Crystal; Symmetry; Case; Theory; Volume [Å³/atom]; experimental value
rhombohedral B2Te3S6; R-3c, rhombohedral; -; r2SCAN meta-GGA; 30.5; -
Sr2CaMgCu4Sb4; C2/m; -; r2SCAN meta-GGA; 23.7; -
CsGeN; P4/nmm; -; HSE06 hybrid DFT; 35.6; -
Ba2HgBi2; Cmc21; -; r2SCAN+rVV10; 39.0; -
Sb2Te3; R-3c; +2% uniaxial strain along [1-100]; HSE06 hybrid DFT; 36.6; unstrained Sb2Te3 (R-3m): volume = 31.97 Å³/atom (302 K, diffraction)
tetragonal In4CN2O; I-42m, tetragonal; -; CHGNet 0.3.0 (machine-learned potential); 16.8; -
CaPd12Sn3; P4/mmm; -; r2SCAN meta-GGA; 16.3; -
monoclinic ordered PbZn1.5Cd0.5O3; C2, monoclinic; -; SevenNet-l3i5 (machine-learned potential); 13.9; -
trigonal ordered InGaS0.5Se2.5; P-3m1, trigonal; -; rev-vdW-DF2; 23.6; -
tetragonal Sc2In3Ga2N7; I4mm, tetragonal; -; GGA-PBEsol; 11.4; -
rhombohedral Cs3Rh2O6; R-3, rhombohedral; -; r2SCAN meta-GGA; 19.5; -
tetragonal strontium dicarbide; I4/mmm, tetragonal; -; PBE+D3; 18.7; volume = 19.09 Å³/atom (diffraction)